First-principles data

Y4CoCr3O12 (P-1) (at 300 K) was studied in r2SCAN+U, where its κ_lat (a axis) equals 10 W/m·K, its lattice thermal conductivity κ_l in the b direction equals 9.6 W/m·K and its c-axis phonon thermal conductivity k_ph equals 9.9 W/m·K. PbAlF₅ (I4/m, #87) was studied in r²SCAN, where its electron eff. mass (ab plane) equals 0.88 m_e and its effective mass of electrons along the crystallographic c axis equals 1.0 m_e. Within r²SCAN, Mn2Fe3 (C2/c) is found to have an E_f of 0.17 eV per atom. Within r²SCAN, rutile iridium dioxide (remark: without LO-TO splitting) is found to have a highest-frequency Γ mode without LO–TO splitting of 755 cm-1. In experiments on it, the highest zone-centre phonon is 752 cm⁻¹ (rutile, Raman scattering).